Computed values

Crystal  Symmetry  Case  Functional  Result  expt.
ordered YCd0.5Hg0.5  P4/mmm, #123  -  DFT (PBEsol)  average DOS within approximately ±0.4 eV of the Fermi level 0.953 states/eV per atom; Voigt–Reuss–Hill shear modulus 27.90 GPa; aggregate Young's modulus Y (VRH) 73.79 GPa; maximum zone-centre phonon frequency ω_max of the modelled cell 171.6 1/cm; alloy formation enthalpy from the Pm-3m parent compounds YCd and YHg 2.345 meV per atom; Hill-averaged Poisson ratio 0.322  -
rock-salt NaF  Fm-3m  +1% biaxial strain in the (001) plane  DFT (PBEsol)  minimum optical phonon frequency ω_min at the Γ point (imaginary modes negative) 223.3 1/cm  -
GaAs doped to 10^16.4 cm⁻³ with magnesium, grown at 500 °C in 10^−1 bar of hydrogen with the anion chemical potential a fraction 0.5 of the way from the anion-poor to the anion-rich limit, and subsequently annealed at 400 °C  -  -  Ours   (r²SCAN)  log10 of the hole concentration in cm⁻³ 16.39; supersaturation of the dopant -0.541 eV  -
TcRe2Si2  I4/mmm, #139  -  r²SCAN with the coupling to phonons  electronic heat capacity coefficient γ_el (r2SCAN functional) 4.30 mJ/(mol K²)  -
AlH2AsO5  Cm, #8  -  r²SCAN+rVV10  crystal density 3.99 g cm⁻³; crystal binding energy relative to isolated atoms 4.61 eV per atom  -
Bi2Mg2Ca  P-3m1, #164  -  DFT (PBEsol)  directional harmonic mean hole mass ⟨1/m_h*⟩⁻¹ 0.092 m0; Voigt–Reuss–Hill shear modulus 24.00 GPa; aggregate Young's modulus Y (VRH) 59.56 GPa; elastic stiffness coefficient c11 72.72 GPa; elastic stiffness coefficient c12 26.33 GPa  hole mass = 0.46 m_e (single crystal, density-of-states mass from room-temperature Seebeck and Hall data)
AlZn2PS2  Imm2, #44  -  r²SCAN+rVV10  electron DOS mass 0.68 m0; minimum directional electron effective mass 0.35 m0; heaviest principal electron mass 0.48 m0; interband spacing to the next-higher band at the electron band edge 0.89 eV; m*_DOS,h 1.15 m0; smallest principal effective mass of holes 0.25 m0  -
TaFeBa2O6  Cmmm, #65  double counting: following, kelvin: 600  PBEsol+DMFT at 600 K  percentage of magnetic-ion-derived states at the poorer edge of the DMFT gap E_g, reported as 0 if E_g is zero or set by a wide band 0.0 %  -
In2Cd7Te10  C2, #5  -  HSE06+D3  heat of formation -0.45 eV per atom  -
Sr2GaUO6  P21/c  -  r2SCAN meta-GGA  volume 13.5 Å³ per atom  -
Ca2CuO2F2  I4/mmm  -  r2SCAN meta-GGA  magnetic moment 0.00 μ_B/atom  -
RuNb7  Im-3m, #229  -  PBEsol with the coupling to phonons  electronic specific heat coefficient γ 25.95 mJ/(mol K²)  -
ordered Sn0.5Ge0.5Se  Pmc21, #26  2D slab, 3-layer slab  DFT-LDA  energy of cleavage 0.48 J m⁻²  -
Al2Ba3Si2(0 1 0)  Immm, #71  5.0 Å thin film  DFT (PBEsol)  work function φ 2.11 eV  -
AgNa3S2  Ibam, #72  -  HSE06 hybrid DFT  theoretical minimum direct energy gap 3.58 eV  -
GdNi2P2  I4/mmm  -  r2SCAN meta-GGA  elastic shear modulus 91 GPa; E-modulus 229 GPa  -
AuPdK4H8  C2/m, #12  -  r²SCAN+rVV10, from the Fermi surface  average plasma frequency 1.78 eV  -
layered LiRhO2  R-3m  temperature: 300  Boltzmann equation in PET-MAD (on a structure that the potential relaxed and DFT didn't)  κ-weighted median phonon MFP (MLIP, BTE, 300 K) 6.8 nm  -
CuBSeS  Cc, #9  carriers: holes  a thermal average over PBEsol's bands (fitted to HSE06's, with spin-orbit coupling)  HSE06 hole conductivity mass m*_cond 0.432 m0  -
full-Heusler Pd2LiGe  -  -3% strain applied along the [001] axis  DFT (PBEsol)  volume 13.4 Å³ per atom  -
scheelite WSrO4  I41/a, #88  -  DFT (PBEsol)  elastic stiffness coefficient c44 31.25 GPa; maximum zone-centre phonon frequency ω_max of the modelled cell 912.2 1/cm; Hill-averaged Poisson ratio 0.305; isotropic aggregate V_P 4.223 km/s; polycrystalline transverse sound velocity 2.235 km/s; Debye temperature Θ_D from the average sound velocity 305.0 K  -
SrGeB2O6  P21/c, #14  -  PBE0  heat of formation -2.44 eV per atom  -
AlB2-type MgB2  P6/mmm, #191  -  r²SCAN, at 300 K with vibrations  equilibrium volume at room temperature (r2SCAN + phonons) 9.70 Å³ per atom  volume = 9.68 Å³/atom (diffraction)
RuNbSb half-Heusler  -  temperature: 300  r2SCAN meta-GGA  four-phonon contribution to the total scattering rate of heat-carrying phonons at room temperature (BTE, r2SCAN) 4 %; cutoff MFP giving half of the total lattice thermal conductivity at room temperature by the BTE with the r2SCAN meta-GGA 68.1 nm  -